Calculated properties

Q: What does HLE17 give for CsHoZnTe3 [Cmcm, orthorhombic] (on the r2SCAN+rVV10 structure) (remark: 4f levels left out)?
A: The theoretical band gap is 1.9 eV.
In the lab, it shows a band gap of 2.12 eV (orthorhombic, approximate).

Q: What does HISS give for In2Al2P3As [Amm2, orthorhombic] (on the lattice of In2Al2P3Sb)?
A: The theoretical band gap is 2.2 eV.

Q: What does r2SCANh give for silver metasilicate [P212121, orthorhombic] (-1.6% uniaxial strain along [010])?
A: The theoretical band gap is 1.7 eV.

Q: What does HSE give for SrMg2Bi2 [P-3m1, trigonal]?
A: The theoretical band gap is 1.1 eV.

Task: estimate the DFT-LDA result for germanium(II) oxide [Fm-3m, cubic].
Answer: theoretical band gap 0.0 eV

Task: estimate the HSE result for Ti4Ta4SiGe3 [Amm2, orthorhombic] (+2.4% biaxial strain in the (100) plane, other dimensions held).
Answer: theoretical band gap 0.0 eV

Task: estimate the r2SCANh result for defect chalcopyrite zinc thiogallate [I-4, tetragonal] (on the r2SCAN structure).
Answer: theoretical band gap 3.6 eV

Q: What does HSE give for Ba4Mg2B3C9O15N9 [R3]?
A: The theoretical band gap is 5.8 eV.

Task: estimate the vdW-DF result for WAlO4 [C2/m] (+1.2% biaxial strain in the (001) plane).
Answer: theoretical band gap 1.2 eV

Q: What does r2SCAN+D3(BJ) give for W3VS7Te [P3m1, trigonal] (spins alternating (0001) planes)?
A: The theoretical band gap is 0.0 eV.

Task: estimate the HSE06 with spin-orbit coupling result for marcasite-type osmium diphosphide [Pnnm, orthorhombic] (on the r2SCAN structure).
Answer: theoretical band gap 1.4 eV
In experiments on OsP2 (Pnnm), the band gap is 1.2 eV (powder, 300 K, optical reflectance).

Task: estimate the r²SCAN result for ZrCu4Sn [F-43m, cubic].
Answer: theoretical band gap 0.0 eV

Task: estimate the HSE result for Ag3NbBr2Cl6 [C2/m].
Answer: theoretical band gap 1.6 eV

Q: What does HSE give for a (100)-oriented W3CrB4 surface [Imm2, orthorhombic] (4.6 Å film)?
A: The theoretical band gap is 0.0 eV.

Task: estimate the HSE result for K2ZnPH [P21/m, monoclinic].
Answer: theoretical band gap 2.7 eV

Q: What does DFT-LDA give for SnHgSe2 [R3m, rhombohedral]?
A: The theoretical band gap is 0.5 eV.

Q: What does HSE give for BaCr2O4 [Pmmn]?
A: The theoretical band gap is 3.8 eV.

Task: estimate the HSE result for a (110)-oriented AgZnTe2 surface [I-42d, tetragonal] (8.8 Å film).
Answer: theoretical band gap 0.0 eV

Q: What does mBJ give for ZrSnSi2O8 [I-4, tetragonal] (+1.5% biaxial strain in the (001) plane)?
A: The theoretical band gap is 4.2 eV.

Q: What does HSE give for the (100) surface of Cd2HgTe3 [Pmn21] (6.9 Å film)?
A: The theoretical band gap is 1.9 eV.

Q: What does HSE give for Li3CuB3O7 [P-1]?
A: The theoretical band gap is 4.5 eV.

Task: estimate the r²SCAN result for V3Sn [Pm-3n, cubic].
Answer: theoretical band gap 0.0 eV
Measurements on it find a band gap of 0 eV (a metal, no gap).

Q: What does DFT-LDA give for VIr3 [Pmmn]?
A: The theoretical band gap is 0.0 eV.

Q: What does HSE give for lead(II) telluride [Pm-3m, cubic] (at 4.5 GPa)?
A: The theoretical band gap is 0.0 eV.
Experimentally, PbTe (phase not stated) at ambient pressure has a band gap of 0.31 eV (300 K, at L point).